Simulation summary

Task: estimate the DFT-HSE06 result for Nb₃Pd intermetallic (space group Cmmm, orthorhombic).
Answer: computed band gap 0.00 eV

Q: What does revM11 give for 4H-tin(IV) sulfide?
A: The computed band gap is 6.72 eV.
In experiments on it, the band gap is 2.22 eV (4-layer polytype, optical absorption).

Q: What does DFT-HSE06 give for CsLaP₄O₁₂ (space group P2₁, monoclinic)?
A: The computed band gap is 7.14 eV.

Task: estimate the DFT-r2SCAN result for Co₂CrTe₆ (cobalt chromium telluride) (space group R3, rhombohedral).
Answer: computed band gap 0.00 eV

Task: estimate the DFT-HSE06 result for Ba₂GdSbO₆ (space group R3̄, rhombohedral).
Answer: computed band gap 5.66 eV
Experimentally, Ba2GdSbO6 (Fm-3m) has a band gap of 4.46 eV (UV-Vis reflectance).

Task: estimate the DFT-HSE06 result for ε-dititanium nitride (space group P4₂/mnm, tetragonal) (ε_[110] = -1.5%, uniaxial).
Answer: computed band gap 0.00 eV

Task: estimate the DFT-HSE06 result for Cs₂KMoF₆ (cesium potassium molybdenum fluoride) (space group Fm3̄m, cubic).
Answer: computed band gap 4.14 eV

Task: estimate the DFT-HSE06 result for K₃CeBr₆ (potassium cerium bromide) (space group P2₁/c, monoclinic).
Answer: computed band gap 4.85 eV

Q: What does DFT-HSE06 give for Cs₂Sc₂Bi₂S (cesium scandium bismuth sulfide) (space group I4/mmm, tetragonal)?
A: The computed band gap is 0.00 eV.

Task: estimate the DFT-HSE06 result for UCu2Ge2 (space group I4/mmm).
Answer: computed band gap 0.00 eV
When it is measured, the band gap is 0 eV (ThCr2Si2 type, a metal, no gap).

Q: What does DFT-r2SCAN give for BaSn₂ intermetallic (space group Fd3̄m, cubic)?
A: The computed band gap is 0.00 eV.

Task: estimate the DFT-HSE06 result for strontium zirconium selenide (space group Pnma, orthorhombic) (ε_[001] = +0.5%, uniaxial).
Answer: computed band gap 0.90 eV

Q: What does DFT-r2SCAN give for CuNiTe₄ (copper nickel telluride) (space group C2/m, monoclinic)?
A: The computed band gap is 0.00 eV.

Task: estimate the optB88-vdW result for Ga₂NP (space group R3m, rhombohedral) (ε_[11̄00] = -2%, uniaxial).
Answer: computed band gap 0.00 eV

Q: What does DFT-HSE06 give for GaGe2Si (space group I-42d)?
A: The computed band gap is 0.00 eV.

Q: What does DFT-r2SCAN give for Hg2GeSiAs4 (space group I-42m) (on the lattice of Cd2GeSiAs4)?
A: The computed band gap is 0.00 eV.